Co8Zn in I4/mmm, (100) surface, ending in half a plane of Co2Zn over 3 Co
functional: DFT-r2SCAN
E_surf: 2.52 J/m2

monoclinic In2GeSe4 in C2/m
functional: r2SCAN + spin-orbit coupling
remark: The undoped crystal's own electrons and holes change the coefficient by 10 μV/K or more up to 10¹⁹ per cm³ at 600 K and up to 10²⁰ at 900 K, and the second set's often at heavier doping and lower temperature too. Those values, of which some even have their sign reversed, hang on the gap, and on giving electrons and holes the same relaxation time. r2SCAN usually makes a gap too narrow. HSE06 gives these bands a gap of 0.56 eV
thermoelectric power of the undoped crystal along its least conducting principal axis at room temperature: -426 uV/K
thermoelectric power of the undoped crystal along its least conducting principal axis at 600 K: -267 uV/K
thermoelectric power of the undoped crystal along its least conducting principal axis at 900 K: -218 uV/K

trigonal Nb2Te3S in P3m1
functional: r2SCAN+rVV10
product of resistivity and electron mean free path along the least favourable axis: 461 ×10⁻¹⁶ Ω m²
spin polarization of the current: 17 %

Sc5Sb4Te in I4/m, 121Sb Mössbauer spectrum
functional: r2SCAN+rVV10
chemical isomer shift of antimony with respect to InSb: 1.44 mm/s
Sb Mössbauer quadrupole coupling constant e²qQ: 0.59 mm/s
electric field gradient (EFG) Vzz at antimony nuclei: -1.35 ×10²¹ V/m²
electric field gradient asymmetry η at the antimony nucleus: 0.08

orthorhombic vanadia in Cmcm
functional: r2SCAN+rVV10
energy above the convex hull: 58 meV per atom
atomization energy per atom: 5.89 eV atom⁻¹
theoretical density: 3.09 g cm⁻³
measured: V2O5 (Pmmn): cohesive energy = 5.6292 eV per atom (0 K), density = 3.35 g/cm³ (298 K)

monoclinic ZnZr2Si in P2_1/m
functional: DFT-r2SCAN
optical reflectivity R at 450 nm: 43 %
optical reflectivity R at 550 nm: 43 %
optical reflectivity R at 633 nm: 45 %
optical reflectivity R at 650 nm: 46 %

amorphous 79.5ZnO·20.5Al2O3
functional: r2SCAN with HSE06's shift
remark: a learned potential made the glass
refractive index at a wavelength of 633 nm: 1.850

orthorhombic Ga5Co2Ca in Immm
functional: DFT-r2SCAN
Im ε_inter at ħω = 3 eV: 13
Im ε_inter at ħω = 5 eV: 8.7

monoclinic Ga3InSe3S in Pm, 2D sheet, number of layers: 1
functional: rVV10
energy of cleavage: 0.34 J/m2

orthorhombic RbNi4P3O12 in Pnnm
functional: r2SCAN+U
VB effective density of states at room temperature: 1.5e+20 per cm³
spacing between the uppermost valence band and the next one of like spin: 0.00 eV
energy separation between the spin-up and spin-down valence-band maxima: 0.36 eV

famatinite (Cu3SbS4), for T = 300 K
functional: DFT-r2SCAN
lattice thermal conductivity: 6.7 W m-1 K-1
isotopically pure lattice thermal conductivity: 6.8 W m-1 K-1
phonon thermal conductivity for a grain size of 100 nm: 3.4 W m-1 K-1
thermal diffusivity of the lattice: 3.4 mm²/s
ρc_v: 1.97 MJ/(m³ K)
specific-heat-weighted anharmonic phonon linewidth in percent of frequency: 2.3
measured: thermal conductivity = 3.4 W/(m K) (polycrystal, 98% dense, 300 K, laser flash)

monoclinic Ni7Nb2 in C2/m
functional: DFT-r2SCAN
mean atomic volume: 11.9 Å³/atom

NdRu4Sb12 in Im-3
functional: DFT-r2SCAN
electric field gradient asymmetry η at the antimony nucleus: 0.42
size of the Sb NMR quadrupolar coupling CQ: 251 MHz
position of the highest-frequency peak in the antimony NQR spectrum: 72.8 MHz

monoclinic uranyl metaborate in C2/c
functional: r2SCAN+rVV10
E_f: -2.89 eV atom⁻¹
measured: formation enthalpy = -2543 kJ/mol (298.15 K, reaction calorimetry)

monoclinic BeAg4F6 in Cc
functional: DFT-r2SCAN
E_f: -1.79 eV atom⁻¹

BaGeTeO6 in P-6c2, K on Ba's site, in the growth that favours it most
functional: r2SCAN with HSE06 band edges
formation energy in the 0 charge state with the Fermi level at the valence band maximum: 1.91 eV
formation energy in the -1 charge state with the Fermi level at the valence band maximum: 3.07 eV

rhombohedral CsRbB2F8 in R-3m
functional: DFT-r2SCAN
electron DOS effective mass: 0.57 m_e
conduction-band effective DOS at room temperature: 1.1e+19 per cm³
spacing of the two lowest CBs: 1.58 eV
hole effective mass mh*: 26 m_e
effective hole mass for density of states calculations: 31 m_e
VB effective density of states at room temperature: 4.2e+21 per cm³

orthorhombic Zn4SSe2Te in Pmm2
functional: DFT-HSE06
calculated smallest direct gap: 2.024 eV

tetragonal Ga2InLa3 in P4/mmm
functional: DFT-r2SCAN
unscreened plasma frequency: 3.31 eV
vF,rms: 5.26 ×10⁵ m/s
ρ·λ: 29.1 ×10⁻¹⁶ Ω m²
minimum unscreened plasma frequency: 2.84 eV
plasma frequency along the direction where it is highest: 3.52 eV
ρλ product along the best axis: 24.1 ×10⁻¹⁶ Ω m²

orthorhombic Zn6Ag6Y in Immm
functional: DFT-r2SCAN
unscreened free-carrier plasma energy ħω_p: 5.08 eV
smallest principal Drude plasma energy ħω_p: 4.84 eV
ħω of the lowest plasmon: 8.58 eV
−ε1/ε2 at 633 nm: 1.2
solar absorptance of an opaque sample: 24 %
VLT (10 nm film): 31 %

zircon lutetium vanadate, antisite vanadium on the lutetium sublattice
functional: r2SCAN with HSE06 band edges
E_ZPL (electron capture, initial charge +1): 2.29 eV
reorganisation energy λ for electron capture by a centre of charge +1: 0.72 eV
mean energy of the phonons coupled to electron capture by a center of charge +1: 82 meV
lower bound on the Huang–Rhys factor S for electron capture in charge state +1: 8.8
classical barrier height Eb for radiationless electron capture at defect charge +1: 0.85 eV
emission peak energy for radiative electron capture in charge state +1: 1.56 eV

triclinic Cu6AgLa4S10 in P-1
functional: DFT-r2SCAN
remark: metallic, and in good metals electrons carry most of the heat
bulk/shear modulus ratio: 2.57
longitudinal wave velocity: 4.54 km s⁻¹
shear sound velocity: 2.30 km s⁻¹
Debye sound velocity vD: 2.58 km s⁻¹
Debye temperature TD: 284 K
minimum lattice thermal conductivity: 0.70 W m-1 K-1

tetragonal barium titanium oxide in P4mm, native titanium interstitial (Ti_i), in the growth limit that most favours this defect
functional: r2SCAN with HSE06 band edges
remark: further charges may be stable; By its imaginary polar vibration the perfect crystal would distort at 0 K, and these numbers are for the undistorted form
formation energy in the +3 charge state with the Fermi level at the valence band maximum: -5.34 eV

monoclinic C10H10F6ClN2P in C2/m, sheared by +1.5% between the [100] and [010] axes
functional: rVV10
remark: doubtful: the differences between the cells may be largely numerical noise or rounding
calculated Eg: 4.23 eV